Compound & Symmetry & System & Functional & Calculated band gap [eV] & experiment \\
\hline
HfNb2Au & #123 & - & HISS & 0.00 & - \\
CsNaB2Br8 & #147 & - & HSE06 hybrid DFT & 5.96 & - \\
C6H38B2MgN18 & #148 & - & HSE06 hybrid DFT & 6.31 & - \\
C24H12Cl4N4O2S8 & #2 & - & HSE06+D3(BJ) & 0.00 & - \\
Zr4Mo & #87 & - & r2SCAN meta-GGA & 0.00 & - \\
MgZnO2 & #115 & uniaxial strain ∥ [001]: +1% & B3LYP & 4.08 & MgZnO2 (alloy, P63mc): band gap 4.5 eV (film) \\
SiGe7 & P-4m2 & - & HSE06 hybrid DFT & 0.76 & - \\
Sr2CuN2O8 & #12 & - & PBEsol+DMFT & 3.15 & - \\
Bi2O(SeO4)2 & P-1 & - & HSE06 hybrid DFT & 4.54 & - \\
Zn3Bi2S2Cl8 & #12 & - & PBE0@PBE & 4.39 & - \\
nickel orthotellurate & #146 & cell and ions relaxed in r2SCAN+U & LC-ωPBE & 8.78 & band gap 2.6 eV (single crystal, optical transmittance) \\
perovskite lanthanum scandate & - & +1.6% isotropic strain within the (001) plane & RS-DDH & 6.30 & unstrained LaScO3 (Pnma): band gap 6.0 eV (onset of optical conductivity) \\
Rb2PaI4Br2 & #12 & - & HSE06 hybrid DFT & 3.27 & - \\
SrGeO3 & Pm-3m & - & HSE06 hybrid DFT & 2.01 & band gap 2.8 eV (cubic perovskite) \\
La2GaAl2Ge & #187 & - & WC & 0.00 & - \\
In3Al2P2As3 & #160 & -1% isotropic strain within the (0001) plane & r2SCAN meta-GGA & 0.93 & - \\
TlBiCoF6 & #143 & - & HSE06 hybrid DFT & 4.76 & - \\
SrIrZn2 & #160 & - & r2SCAN meta-GGA & 0.00 & - \\
MgCuZn2Se4 & #121 & at the lattice parameters of MgAgZn2Se4 & DFT (PBEsol) & 0.00 & - \\
Cs4Ca4AsPSb2 & Aem2 & at 3 GPa & r2SCAN meta-GGA & 1.91 & - \\
VIrRh & #194 & - & HSE06 hybrid DFT & 0.00 & - \\
clinocervantite (diantimony tetroxide) & - & - & HSE06 hybrid DFT & 3.51 & SbO2 (Pna21): band gap 3.26 eV (powder, UV-vis absorption at room temperature) \\
RbInS2 & #15 & - & HSE06 hybrid DFT & 3.28 & - \\
In4Al3Sb4As3 & #44 & - & HSE12 & 1.08 & - \\